First-principles data

r2SCAN meta-GGA predicts that WReAl (P4mm) has a heat of formation of -0.2 eV per atom.

r2SCAN, from the optical spectrum predicts that Ag1 Li1 Mg1 Sn1 (F-43m, cubic) has a free-carrier plasma energy of 4.37 eV.

DFT (PBEsol) gives L12 LuAl3 (Pm-3m) a mean density of states in a window of roughly ±0.2 eV centred on EF of 0.320 states/eV per atom, a directionally averaged bare plasma frequency of 6.103 eV and a (ρλ)_avg over directions of 12.47 10⁻¹⁶ Ω m².

HSE06 hybrid DFT gives Mo3 O8 Zn2 (P3m1, trigonal) a calculated energy band gap of 2.9 eV. As measured, Mo3 O8 Zn2 (polar hexagonal A2Mo3O8 (kamiokite type), P63mc) has a band gap of 1.75 eV (single crystal, optical transmittance).

r2SCAN meta-GGA gives B3 Ca1 Si1 (Cmmm, orthorhombic) a magnetic moment of 0.0 μ_B/atom.

PBE, from the Fermi surface predicts that LiIr2Ga (Fm-3m) has an average plasma frequency of 8.00 eV.

PBEsol+DMFT on the frontier bands at 600 K with U = 4.3 eV and J = 0.51 eV, paramagnetic predicts that MgTi2O4 (Fd-3m) (u: 4.3, j: 0.51, kelvin: 600) has a band gap in the paramagnetic state (frontier-band DMFT) of 0.0 eV, a mass enhancement from frontier-band DMFT of 2.5, a γ_DMFT per f.u. in the frontier-band model of 25.0 mJ/(mol K²), a single-axis long-lived local moment of the paramagnetic phase with the frontier bands treated in DMFT of 0.5 μB and an instantaneous m_loc along one axis (DMFT, frontier bands) of 1.01 μB.

r2SCAN meta-GGA gives Cu1 Ge3 Sr1 (I4mm, tetragonal) a magnetic moment of 0.0 μ_B/atom.

r2SCAN meta-GGA gives CsCl-type HfCo (spin-restricted) a G-modulus of 51 GPa and a Young's modulus of 138 GPa.

r2SCAN meta-GGA predicts that C1 La2 Ru1 (R-3m, rhombohedral) has a mean atomic volume of 22 A^3/atom.

r2SCAN meta-GGA predicts that Ga3 Li2 Ni1 (P-3m1, trigonal) has a magnetic moment of 0.0 μ_B/atom.

r2SCAN, of the electrons alone predicts that LiSc(CN2)2 (C2/m) has a birefringence magnitude of 0.772 and an optical refractive index of 2.040.

r2SCAN+U predicts that Cr1 O2 (I41/amd, tetragonal) has a magnetic moment of 0.7 μ_B/atom. In experiments on Cr1 O2 (P42/mnm), the saturation moment per atom is 0.677 μB (0 K).

a learned potential (on structures that it relaxed and DFT didn't) predicts that Li1 O4 Si1 Y1 (Cc, monoclinic) (ion: Li, by: vacancy, directions: 1) has a ML-potential V_Li hopping barrier E_mig for the easiest percolating pathway of 1.39 eV.

the learned potential PET-MAD, at its own relaxed structure and not DFT's gives Cu1 O2 Sc1 (P2/c, monoclinic) a volume per atom (ML potential) of 12.18 A^3/atom, a ML-potential formation energy E_form of -2.631 eV per atom and an energy with respect to competing phases using a machine-learning interatomic potential of 46 meV/atom. As measured, Cu1 O2 Sc1 (P63/mmc) has a volume of 12.79 Å³/atom (250 K, diffraction).

DFT-LDA gives neutral S on the W site in a sheet of S2 W1 (36 atoms per supercell) an electron affinity of 5.1 eV.

r2SCAN meta-GGA gives K1 S1 Tl1 (P63/mmc, hexagonal) a mean atomic volume of 28 A^3/atom.

r2SCAN meta-GGA gives Cd1 O5 Ti2 (Cmcm, orthorhombic) a magnetic moment of 0.0 μ_B/atom.

r2SCAN meta-GGA predicts that Br4 Sr1 Te2 Y2 (C2/m, monoclinic) has a calculated density of 4.11 g/cm³, a ΔE vs. competing phases of 37 meV/atom and an atomisation energy per atom of 4.25 eV per atom.

r2SCAN meta-GGA predicts that K8Sb2O9 (C2/m) has a calculated density of 3.02 g/cm³ and an atomisation energy per atom of 3.60 eV per atom.

r2SCAN, for the best-conducting or the mean polarisation gives PdSn2 (Fm-3m) an energy of the first plasmon for the polarisation of highest conductivity or averaged over polarisations of 13.35 eV.

WC gives a sheet of MoSTe (R3m) (1 layer) (remark: doubtful) a surface ionization potential of 4.5 eV.

r2SCAN+rVV10 gives P1 Pt1 Sc1 (F-43m, cubic) a compression modulus of 143 GPa.

DFT (PBE) predicts that Al6 N5 P1 (P31m, trigonal) has a mean atomic volume of 12 A^3/atom.

r2SCAN meta-GGA predicts that Ge2 Ni3 Y1 (P6/mmm, hexagonal) has an rms group velocity of electrons at the Fermi energy of 4.33 10⁵ m/s and an anisotropy ratio of the plasma frequency (max/min) of 1.60.

DFT (PBE) predicts that Cu3 K1 Te2 (C2/m, monoclinic) has a calculated density of 5.54 g/cm³, a ΔE vs. competing phases of 19 meV/atom and an atomisation energy per atom of 3.03 eV per atom.

HSE06@PBE predicts that Al1 H3 Se3 (P212121, orthorhombic) has a calculated energy band gap of 2.4 eV.

r2SCAN meta-GGA predicts that Al9 Mn8 Si7 (P4mm, tetragonal) has a calculated density of 5.05 g/cm³, a ΔE vs. competing phases of 31 meV/atom, an atomisation energy per atom of 4.07 eV per atom and a DOS(EF) of 0.38 per eV per atom.

PET-OMAD-S (machine-learned potential) predicts that Li5 Na1 Sb2 (P3m1, trigonal) has a compression modulus of 26 GPa.

DFT (PBEsol) gives Ti2HfC2N (I4mm) an in-plane ρλ product of 12.68 10⁻¹⁶ Ω m², a c-axis resistivity scaling figure of merit (ρ0λ) of 11.89 10⁻¹⁶ Ω m², a Poisson's ratio (Voigt–Reuss–Hill average) of 0.198, an isotropic aggregate VP of 8.047 km/s, a polycrystalline transverse sound velocity of 4.937 km/s and an elastic-constant Debye temperature TD of 739.6 K.

r2SCAN+rVV10 gives Cl1 Na3 S1 (P63mc, hexagonal) a static dielectric constant κ of 5.

DFT-LDA predicts that S4 Ta1 Y1 (P2/c, monoclinic) has a calculated minimum direct band gap of 1.108 eV.